{"formula": "CsTaTe3", "sg": "P63/mmc, No. 194", "xc": "r2SCAN", "volumetric mass density [g/cc]": 6.19, "atomisation energy per atom [eV atom⁻¹]": 3.84, "DOS(EF) [per eV per atom]": 0.35}
{"formula": "LiCaMgSiN3", "sg": "C2/m, No. 12", "xc": "r2SCAN", "magnetization M [μB/atom]": 0.0}
{"formula": "K2WCl6", "sg": "I4/mmm, No. 139", "xc": "r2SCAN+U+rVV10", "volumetric mass density [g/cc]": 3.37, "E_compound − E_competing phases [meV atom⁻¹]": -66}
{"formula": "CaF2-type PtAl2", "case": "biaxially strained by +2.4% in the (110) plane, cell otherwise fixed", "xc": "PBEsol", "electron-phonon mass enhancement parameter λ": 0.422, "electronic mean free path at T = 300 K [nm]": 12.61}
{"formula": "C-type Er2Si2O7", "experimental value": "linear thermal expansion coefficient 4.3 10⁻⁶/K (polycrystal, 295 to 1523 K, dilatometry up to 1250 °C)", "xc": "PET-OMat, quasi-harmonic to first order (on a structure that the potential relaxed and DFT didn't)", "orientationally averaged coefficient of linear thermal expansion α at 300 K from a machine-learned interatomic potential [10⁻⁶/K]": 2.2, "mean linear thermal expansion coefficient from 300 to 1000 K predicted by a machine-learning potential [10⁻⁶/K]": 3.4, "Grüneisen γ (300 K, ML potential)": 0.41}
{"formula": "SrHg3Ge", "sg": "P4/mmm, No. 123", "xc": "r2SCAN", "magnetization M [μB/atom]": 0.0}
{"formula": "NaFeP2S7", "sg": "C2, No. 5", "xc": "PBE", "remark": "doubtful: the gap is so narrow that the bands may be crossed or inverted", "calculated E_gap [eV]": 0.1}
{"formula": "CaWO4", "sg": "I41/amd, No. 141", "experimental value": "CaWO4 (I41/a): Young's modulus 96 GPa; CaWO4 (tetragonal, I41/a): shear modulus 37.23 GPa (293 K, Hill average of single-crystal elastic constants)", "xc": "PET-OMAD-S (machine-learned potential)", "G_VRH [GPa]": 27.13, "aggregate Young's modulus Y (VRH) [GPa]": 72.82, "elastic tensor component C11 [GPa]": 147.9, "elastic tensor component C12 [GPa]": 34.32, "elastic tensor component C13 [GPa]": 45.61, "elastic tensor component C33 [GPa]": 144.5}